crystal & space group & system & functional & remark & result & experimental value \\
\hline
α-quartz germania & P3_121 & vacancy–P complex (VGe–PGe) & HSE06 & the host may rearrange around P_Ge–v_Ge(+1); P_Ge–v_Ge can rearrange into a lower defect; v_Ge can rearrange into a lower defect & association energy (Fermi level at the host's own trapped hole's level, energy cost of separating the pair) 1.27 eV; association energy (Fermi energy at mid-gap, energy cost of separating the pair) 1.27 eV & - \\
Sr3Al2Ge4 & C2/m & - & HSE06 + spin-orbit coupling & - & intrinsic Seebeck coefficient at 300 K 2 μV K⁻¹; intrinsic Seebeck coefficient at 600 K -7 μV K⁻¹; intrinsic Seebeck coefficient at 900 K -16 μV K⁻¹ & - \\
CsSnCl3 & I4/mcm & on the lattice of CsSnBr3 & r2SCAN & - & frequency of the lowest Γ-point optical mode (negative values denote imaginary frequencies) -147.8 cm^-1 & - \\
Ca2RhN2 & C2/m & - & r2SCAN & - & electric field gradient (EFG) Vzz at rhodium nuclei -10.9 ×10²¹ V/m²; asymmetry parameter of the electric field gradient at Rh 0.53 & - \\
Ca5Ga2As6 & Pbam & - & r2SCAN & - & total magnetic moment per atom 0.0 μB/atom & - \\
Ba4PtTi2O10 & Cmce & O vacancy (VO), Wyckoff site 8f, x = 0, y = 0.23, z = 0.35, optimal growth conditions for forming this defect & r2SCAN with HSE06 band edges & further charges may be stable & formation energy with the Fermi level at midgap 2.35 eV & - \\
Ba3Ag3Zn & Cmcm & - & r2SCAN & - & atomic volume 32 Å³/atom & - \\
Pd21Ge8 & I4_1/a & (100) slab, top layer PdGe, then 2 Pd and, on the other side, top layer Ge, then Pd & r2SCAN & - & avg. surface energy γs 1.44 J m⁻²; average of the principal surface stresses (mean of both faces, tension positive) 1.4 N/m & - \\
Gd2Mn3Sb4S12 & P-1 & - & r2SCAN shifted to the HSE06 gap & - & refractive index in the long-wavelength limit 3.05; electronic contribution to the dielectric constant 9.29; n(589 nm) 3.61; birefringence Δn at long wavelengths 0.243; 589 nm birefringence 0.350; lowest photon energy with direct absorption coefficient α_dir ≥ 1 μm⁻¹ 2.08 eV & - \\
double perovskite cesium sodium iron chloride & Fm-3m & - & r2SCAN+D3 & - & spin moment at the Fe site 4.00 Bohr magnetons & ordered moment 3.4 μB (for Fe, 1.5 K, neutron powder diffraction) \\
GdWO4I & C2/m & - & r2SCAN & - & hole effective density of states (Nv) at 300 K 2.3e+20 cm⁻³; energy separation to the next valence band of the same spin 0.99 eV; energy spacing ΔE between the α- and β-spin valence-band tops 0.02 eV & - \\
Ag2MgScF7 & Imm2 & mobile holes (h⁺) & HSE06 + spin-orbit coupling & The holes are so heavy that they may hop rather than move in bands, which the calculation assumes & S (600 K, doping 1e+18 cm⁻³) 816 μV K⁻¹; S (600 K, doping 1e+19 cm⁻³) 618 μV K⁻¹; S (600 K, doping 1e+20 cm⁻³) 419 μV K⁻¹; S (600 K, doping 1e+21 cm⁻³) 217 μV K⁻¹ & - \\
CdPu2O8 & C2/m & - & r2SCAN & - & mh* along c 2.6 m_0; b-axis hole effective mass 3.6 m_0; effective mass of holes normal to the (100) plane 9.7 m_0 & - \\
Ge2SiAs3 & C2/m & - & r2SCAN+rVV10 & - & modulus of rigidity 23.9 GPa; modulus of elasticity in tension 57.9 GPa; negative ratio of transverse to axial strain 0.21; density ρ 4.71 g/cm3; bulk modulus 22.6 GPa; universal anisotropy 4.4 & - \\
AgAlS2 & Ama2 & - & PET-OMAD-S (machine-learned potential) & - & atomic volume 21 Å³/atom & AgAlS2 (P3m1): volume 18.14 Å³/atom (diffraction) \\
Sr2Ge & Fm-3m & - & r2SCAN & - & formation energy -0.6 eV/atom & - \\
PuCu2Si2 & I4/mmm & - & r2SCAN & - & plasma frequency 2.55 eV; Fermi-surface rms average of vF 3.51 ×10⁵ m/s; bulk resistivity × electron mean free path 31.1 ×10⁻¹⁶ Ω m²; ωp,min 1.69 eV; largest principal value of ωp 2.89 eV; figure of merit ρλ along the optimal transport axis 25.4 ×10⁻¹⁶ Ω m² & - \\
Y5InSe4 & I4/m & - & r2SCAN+rVV10 & - & CIE L* 68; CIELAB a* (+ red, − green) 1; CIELAB b* (+ yellow, − blue) 4; CIELAB chroma C* 4 & - \\
copper cadmium germanium selenide (Cu2CdGeSe4) & Pmn2_1 & - & r2SCAN & - & modulus of rigidity 25 GPa; modulus of elasticity in tension 66 GPa & - \\
In2PdNi & P4/mmm & - & PET-OMat-S (machine-learned potential) & - & formation energy -0.3 eV/atom & - \\
CaZnAsI & R-3m & - & r2SCAN+rVV10 & - & formation energy relative to the convex hull 20 meV/atom; cohesive energy Ec 3.28 eV/atom; density ρ 4.70 g/cm3; formation energy with SOC -1.167 eV/atom & - \\
NiAs-type molybdenum mononitride & - & (0001) slab, top layer a half layer of N, then Mo & r2SCAN & - & direction-averaged surface stress (tensile positive) 0.7 N/m & - \\
HgCdO2(100)/TbNiSb(110) & - & - & r2SCAN+rVV10 & - & ideal work of separation (W_sep) 2.22 J m⁻²; minimum distance across the interface d_min 2.01 Å; dipole-induced potential shift at the interface 1.10 eV & - \\
half-Heusler yttrium platinum antimonide & - & As at the Sb position (AsSb), Δμ at the growth limit of lowest defect ΔHf & r2SCAN with HSE06 band edges & - & formation energy with the Fermi level at midgap 0.40 eV & - \\
aluminum monoselenide (AlSe) & P6_3mc & 2D sheet, 4-layer slab & PET-MAD-S 1.6+D3(BJ) (machine-learned potential) & - & cleavage energy 0.3 J m⁻² & - \\
gallium(III) arsenide (GaAs) & - & temperature: 300 & r2SCAN & - & lattice contribution to the c-axis thermal conductivity at 300 K from Boltzmann transport theory at the r2SCAN level 44.30 W/m·K & thermal conductivity 0.46 W/(cm K) (300 K) \\
silicon dioxide (SiO2) & P6_322 & +2.4% axial strain in the [0001] direction & HSE06 & - & cell length a 5.032 Å; cell length c 8.760 Å; density ρ 2.078 g/cm3; mean NN distance 1.613 Å; minimum first-shell coordination distance d_min of O 1.612 Å; first-shell O bond distance (max.) 1.619 Å & unstrained SiO2 (LHP tridymite, P6322): a = 5.05, c = 8.26 Å (high-temperature phase, listed with 400 C); unstrained SiO2 (hexagonal quartz-like): density 2.65 g/cm³ \\
MgCu2Au & Pmmn & - & r2SCAN & - & mean ε2 over 800–2500 nm (interband only, no Drude term) 32 & - \\
CsInCl4 & I41/a & - & r2SCAN+rVV10 shifted to the HSE06 gap & - & refractive index in the long-wavelength limit 1.65; electronic contribution to the dielectric constant 2.71; n(589 nm) 1.67; birefringence Δn at long wavelengths 0.004; 589 nm birefringence 0.004; Abbe value 40 & - \\
Li2HfZrIr2Ge2 & P-4m2 & - & r2SCAN & - & formation energy relative to the convex hull 0.0 meV/atom; cohesive energy Ec 5.47 eV/atom; density ρ 11.14 g/cm3; formation energy with SOC -0.812 eV/atom & - \\
RbCrF6 & R-3 & - & PBEsol+DMFT at 600 K & - & magnetic-ion PDOS normalized to the total DOS at the poorer DMFT gap edge (0 when the gap is absent or determined by a wide band) 0.00 % & - \\
CaPdSn & Pnma & - & r2SCAN & - & bare conduction-electron plasma energy Ep 3.89 eV; lowest principal unscreened plasma frequency 3.24 eV; lowest-energy plasmon 12.66 eV; negative of the ratio of the real to the imaginary part of the permittivity at 633 nm 0.18; solar absorptance at zero transmittance 42 %; light transmittance τv of a 10 nm layer 37 % & - \\